* ordered Al0.5In0.25Ga0.25N [I-4]: r2SCAN V/N 11.8 Å3/atom
* ordered Sn0.75Ge0.25O2 [Immm]: PET-OMat-S (machine-learned potential) V/N 11.9 Å3/atom
* AuSi [P6_3/mmc]: r2SCAN V/N 17.9 Å3/atom
* Sn0.625Mn0.375S [Pnma], randomly substituted solid solution: r2SCAN+rVV10 (remark: The cell didn't keep the structure that is given, since its atoms moved up to 1.2 Å from their sites and it was strained by 8%, so its values are those of a distorted form) V/N 23.2 Å3/atom
* Y2Mg15Zn2 [R-3m]: r2SCAN V/N 22.9 Å3/atom
* TiNiCu [I4mm]: r2SCAN V/N 12.6 Å3/atom
* C12H12FeN10O2 [P21/c]: r2SCAN+rVV10 V/N 9.1 Å3/atom
* Ru2CoAl4 [R-3m], under uniaxial strain of -1% in the [11-20] direction: PET-OMat-S (machine-learned potential) V/N 14.4 Å3/atom
* LaIrSi [P4/nmm]: PBEsol V/N 20.6 Å3/atom; vs measured: LaIrSi (P213): volume = 21.47 Å³/atom (diffraction)
* PaTl2Po3 [C2/m]: r2SCAN+rVV10 V/N 37.7 Å3/atom
* LiTe [Pmmn]: r2SCAN+D4 V/N 26.1 Å3/atom
* Ti6SeO5 [P-62m], -1% (10-10) biaxial strain: r2SCAN+rVV10 V/N 10.7 Å3/atom
* CsDyCdSe3 [Cmcm]: optB88-vdW V/N 31.4 Å3/atom; vs measured: volume = 31.00 Å³/atom (153 K, diffraction)
* NaSi3BO8 [P-1]: PBEsol V/N 11.5 Å3/atom; vs measured: volume = 11.33 Å³/atom (diffraction)
* ordered MoSe0.5Te1.5 [Pm]: LDA V/N 23.3 Å3/atom
* ZnSb2F12 [P-1]: r2SCAN+rVV10 V/N 12.7 Å3/atom